DFT results

Hf6NiTe2 (space group P31m) | HSE06 hybrid DFT | near-Fermi-level density of states (DOS, window half-width ≈ 0.4 eV): 0.465 states/eV per atom
Cs2NaInCl6 (space group Fm-3m, no. 225) | r2SCAN meta-GGA | ρ: 3.462 g/cc | average distance from each atom to its closest neighbor: 2.794 angstrom | cell length a: 10.57 angstrom | average distance from the Na site to its 6 nearest neighbors: 2.759 angstrom [experimental value: a = 10.53 Å (cubic double perovskite, 300 K, powder X-ray diffraction refinement)]